Q: What does r2SCAN+U give for triclinic NaMn2O4 in P-1?
A: The theoretical band gap is 1.10 eV.

Task: estimate the HSE06 result for monoclinic Hg2AlPSe2 in Cc.
Answer: theoretical band gap 1.27 eV

Q: What does PBEsol give for CaCdC2O6 in R-3?
A: The theoretical band gap is 3.54 eV.

Q: What does PBE give for Nb2MoCN2 in P3m1?
A: The theoretical band gap is 0.00 eV.

Experiment gives unstrained ZnGeN2 (beta-NaFeO2-type orthorhombic, Pna21) a band gap of 3.4 eV (powder, UV-vis diffuse reflectance).
Q: What does HSE06@PBE give for rhombohedral ZnGeN2 in R-3m (under biaxial strain of +2.4% in the (0001) plane)?
A: The theoretical band gap is 1.57 eV.

Task: estimate the r2SCAN result for monoclinic Ca7Mg5Te4O24 in P2.
Answer: theoretical band gap 3.99 eV

Q: What does G0W0 with spin-orbit coupling give for KNa2BiF6 in R3?
A: The theoretical band gap is 7.81 eV.

Q: What does HSE06@PBE give for the rhombohedral GaBN2 (11-20) surface in R3m (slab thickness = 4.3 Å)?
A: The theoretical band gap is 2.05 eV.

Task: estimate the HSE06 result for orthorhombic Cs3NaPb4 in Cmcm.
Answer: theoretical band gap 0.88 eV

Q: What does r2SCAN give for Nb9S in Amm2?
A: The theoretical band gap is 0.00 eV.

Q: What does HSE06 give for double perovskite Ba2YBiO6?
A: The theoretical band gap is 3.97 eV.

Measurements on Li3Sb (P63/mmc) find a band gap of 1.0 eV (hexagonal, n-type).
Task: estimate the HSE06 result for alpha-Li3Sb.
Answer: theoretical band gap 1.07 eV